Calculated properties

Q: What does r²SCAN give for wurtzite-derived Zn3MoN4?
A: The lattice constant a is 6.499 Å, the lattice constant b is 5.622 Å, the lattice constant c is 5.296 Å, the density is 5.974 g/cm³, the mean distance to the nearest neighbour is 1.922 Å and the shortest distance from Mo to its first shell of neighbours is 1.852 Å.
In the lab, it shows a = 6.549, b = 5.673, c = 5.311 Å (295 K, diffraction, on the paper's own axes).

Task: estimate the r²SCAN result for In2Ga2As3Sb (space group P3m1, No. 156) ((0001) biaxial strain, ε = +0.5%).
Answer: lattice constant a 4.250 Å, lattice constant c 14.02 Å, density 5.420 g/cm³, mean distance to the nearest neighbour 2.558 Å, shortest distance from As to its first shell of neighbours 2.472 Å and longest distance from As to its first shell of neighbours 2.633 Å

Task: estimate the r²SCAN result for TiNbGe (space group Ima2, No. 46).
Answer: lattice constant a 5.176 Å, lattice constant b 6.200 Å, lattice constant c 6.184 Å, density 7.143 g/cm³ and mean distance to the nearest neighbour 2.641 Å

Q: What does r2SCAN+D3(BJ) give for CH3BCl5NSi (space group P21/m, No. 11)?
A: The lattice constant a is 7.114 Å, the lattice constant b is 6.792 Å, the lattice constant c is 8.917 Å, the density is 1.897 g/cm³, the mean distance to the nearest neighbour is 1.543 Å and the β of the conventional cell is 94.94 °.
In the lab, it shows a = 7.1, b = 6.856, c = 8.973 Å (100 K, X-ray diffraction, on the paper's own axes).

Q: What does HSE give for Ca2PF (space group Pmmn, No. 59)?
A: The lattice constant a is 3.888 Å, the lattice constant b is 4.278 Å, the lattice constant c is 10.27 Å, the density is 2.530 g/cm³, the mean distance to the nearest neighbour is 2.617 Å and the shortest distance from F to its first shell of neighbours is 2.319 Å.

Task: estimate the GGA-PBEsol result for Mn5Ir4 (space group I4/mmm, No. 139) (pressurized to 6 GPa) (remark: not the ground state; doubtful: the run may have ended in a false, metastable or unconverged electronic or spin state).
Answer: lattice constant a 7.736 Å, lattice constant c 3.608 Å, density 16.05 g/cm³, mean distance to the nearest neighbour 2.475 Å, shortest distance from Ir to its first shell of neighbours 2.560 Å and longest distance from Ir to its first shell of neighbours 2.619 Å

Task: estimate the r²SCAN result for ordered Mg0.2Zn0.8O (space group I-4m2, No. 119).
Answer: lattice constant a 3.228 Å, lattice constant c 22.65 Å, density 5.149 g/cm³ and mean distance to the nearest neighbour 1.970 Å

Q: What does PBE+D3 give for FeB-type lanthanum monosilicide (space group Pnma, No. 62)?
A: The lattice constant a is 8.371 Å, the lattice constant b is 3.948 Å and the lattice constant c is 5.982 Å.
Experimentally, LaSi (Pnma) has a = 8.38, b = 3.99, c = 6.02 Å (diffraction, on the paper's own axes).

Task: estimate the r2SCAN+rVV10 result for H-phase Ti2CS.
Answer: lattice constant a 3.195 Å and lattice constant c 11.199 Å
As measured, Ti2CS (P63/mmc) has a = 3.21, c = 11.22 Å (MAX phase).

Q: What does GGA-PBEsol give for Ni4ZnO5 (space group C2/m, No. 12) (remark: not the ground state)?
A: The lattice constant a is 9.747 Å, the lattice constant b is 2.939 Å, the lattice constant c is 7.210 Å, the density is 6.986 g/cm³, the mean distance to the nearest neighbour is 2.061 Å and the β of the conventional cell is 118.9 °.

Q: What does BLYP give for KNbO3 (potassium niobate) (space group Pm-3m, No. 221)?
A: The lattice constant a is 4.061 Å.
In experiments on it, a = 4.007 Å (perovskite, single lattice constant given, cubic cell implied).

Task: estimate the r²SCAN result for KAgHfF6 (space group P312, No. 149).
Answer: lattice constant a 6.035 Å and lattice constant c 5.131 Å

Q: What does HSE give for TlSe-type thallium indium diselenide?
A: The lattice constant a is 8.209 Å and the lattice constant c is 6.913 Å.
Experimentally, it has a = 8.064, c = 6.833 Å (diffraction).

Task: estimate the r²SCAN result for Nb3Ru4Al (space group P4/mmm).
Answer: lattice constant a 3.084 Å and lattice constant c 12.80 Å

Task: estimate the r²SCAN result for BaSn2O3 (space group C2/c, No. 15).
Answer: lattice constant a 5.691 Å, lattice constant b 10.82 Å, lattice constant c 8.150 Å, density 5.595 g/cm³, mean distance to the nearest neighbour 2.163 Å and β of the conventional cell 90.75 °

Task: estimate the HSE result for chalcopyrite copper aluminum ditelluride.
Answer: lattice constant a 6.071 Å, lattice constant c 12.01 Å, density 5.189 g/cm³, mean distance to the nearest neighbour 2.613 Å, shortest distance from Te to its first shell of neighbours 2.606 Å and longest distance from Te to its first shell of neighbours 2.632 Å
When it is measured, a = 5.93 Å and the density is 5.47 g/cm³ (chalcopyrite, 298 K).

Q: What does r²SCAN give for Lu2OS2 (space group P21/c, No. 14) (pressurized to 7.5 GPa)?
A: The lattice constant a is 7.919 Å, the lattice constant b is 6.646 Å, the lattice constant c is 6.611 Å, the density is 8.345 g/cm³, the mean distance to the nearest neighbour is 2.362 Å and the shortest distance from Lu to its first shell of neighbours is 2.163 Å.

Q: What does r²SCAN give for RhSn (space group P213, No. 198) (pressurized to 1.5 GPa)?
A: The lattice constant a is 5.144 Å, the density is 10.81 g/cm³, the mean distance to the nearest neighbour is 2.694 Å, the shortest distance from Sn to its first shell of neighbours is 2.694 Å, the longest distance from Sn to its first shell of neighbours is 3.191 Å and the change in volume is -0.897 %.
Experimentally, RhSn (cubic chiral B20 (FeSi type), P213) at ambient pressure has a = 5.131 Å (single crystal, 300 K, single-crystal X-ray diffraction).

Q: What does HSE06+D3 give for C8H10N2O6 (space group P1) (at 4.5 GPa)?
A: The lattice constant a is 4.710 Å, the lattice constant b is 4.950 Å, the lattice constant c is 9.011 Å, the density is 1.934 g/cm³, the mean distance to the nearest neighbour is 1.108 Å and the shortest distance from C to its first shell of neighbours is 1.074 Å.
When C8H10N2O6 (P1) is measured, a = 4.918, b = 5.49, c = 9.532 Å (293 K, X-ray diffraction, on the paper's own axes).

Q: What does r2SCAN+D3(BJ) give for C3H6N8 (space group P-1, No. 2) ((001) biaxial strain, ε = +1%)?
A: The lattice constant a is 6.194 Å, the lattice constant b is 7.062 Å, the lattice constant c is 7.833 Å, the density is 1.780 g/cm³, the mean distance to the nearest neighbour is 1.165 Å and the shortest distance from C to its first shell of neighbours is 1.306 Å.

Task: estimate the r²SCAN result for Se substituting for N (site 1 of 2) in gamma-Nb4N3 (space group I4/mmm) (1 in 15).
Answer: lattice constant a 4.464 Å, lattice constant c 8.657 Å, mean distance from the doped site to its 6 nearest neighbours 2.503 Å and change in volume per atom 3.617 %

Q: What does GGA-PBEsol give for a (100) thin film of Mg6AuGa (~7 Å thick ({110} of the parent tetragonal lattice))?
A: The lattice constant a is 4.905 Å, the lattice constant b is 13.22 Å, the mean distance to the nearest neighbour is 2.884 Å and the height between the outermost atoms is 5.430 Å.

Q: What does r²SCAN give for La2Co2GeSi (space group P4mm, No. 99)?
A: The lattice constant a is 4.142 Å, the lattice constant c is 7.140 Å, the density is 6.729 g/cm³ and the mean distance to the nearest neighbour is 2.574 Å.

Task: estimate the r²SCAN result for Ti2MnIn (space group P4/mmm, No. 123) (pressurized to 4 GPa).
Answer: lattice constant a 3.062 Å, lattice constant c 6.623 Å, density 7.101 g/cm³, mean distance to the nearest neighbour 2.649 Å, shortest distance from Ti to its first shell of neighbours 2.562 Å and longest distance from Ti to its first shell of neighbours 3.062 Å

Task: estimate the GGA-PBEsol result for CsMgBi (space group P4/nmm, No. 129).
Answer: lattice constant a 4.998 Å, lattice constant c 8.976 Å, density 5.423 g/cm³, mean distance to the nearest neighbour 3.278 Å and shortest distance between two atoms 3.003 Å

Task: estimate the HSE result for BaNiO2 (space group Cmcm, No. 63) ((100) biaxial strain, ε = +2.4%).
Answer: lattice constant a 5.690 Å, lattice constant b 9.359 Å, lattice constant c 4.902 Å, density 5.801 g/cm³, mean distance to the nearest neighbour 2.079 Å and shortest distance from Ni to its first shell of neighbours 1.883 Å
Experimentally, BaNiO2 (Cmcm) has a = 5.73, b = 9.2, c = 4.73 Å (diffraction, on the paper's own axes).

Q: What does r2SCAN+D3(BJ) give for WTiMo2S8 (space group Imm2) (+0.8% uniaxial strain along [001])?
A: The lattice constant a is 3.188 Å, the lattice constant b is 24.34 Å, the lattice constant c is 5.625 Å, the density is 5.174 g/cm³, the mean distance to the nearest neighbour is 2.400 Å and the shortest distance from Mo to its first shell of neighbours is 2.405 Å.

Task: estimate the r²SCAN result for Sc5RhGa4 (space group P4/mmm, No. 123).
Answer: lattice constant a 3.327 Å, lattice constant c 16.49 Å, density 5.521 g/cm³, mean distance to the nearest neighbour 2.863 Å and shortest distance between two atoms 2.803 Å

Task: estimate the PBE0 result for OsO4 (osmium tetroxide) (space group C2/c, No. 15).
Answer: lattice constant a 9.984 Å, lattice constant b 4.951 Å, lattice constant c 9.254 Å and cell angle β 116.35 degrees

Q: What does r²SCAN give for K3ClBr2 (space group P-3m1) (at 1.5 GPa)?
A: The lattice constant a is 4.486 Å, the lattice constant c is 10.99 Å, the density is 2.710 g/cm³, the mean distance to the nearest neighbour is 3.155 Å, the shortest distance from Cl to its first shell of neighbours is 3.102 Å and the longest distance from Cl to its first shell of neighbours is 3.102 Å.

Q: What does r²SCAN give for NiAs-type MgSe (space group P63/mmc)?
A: The lattice constant a is 3.841 Å, the lattice constant c is 6.404 Å, the density is 4.192 g/cm³, the mean distance to the nearest neighbour is 2.735 Å, the shortest distance from Mg to its first shell of neighbours is 2.735 Å and the longest distance from Mg to its first shell of neighbours is 2.735 Å.
In the lab, MgSe (phase not stated) shows a density of 4.21 g/cm³.

Task: estimate the r2SCAN+D4 result for ZrTe3O8 (space group Ia-3, No. 206).
Answer: lattice constant a 11.286 Å
Experimentally, it has a = 11.308 Å (293 K, diffraction).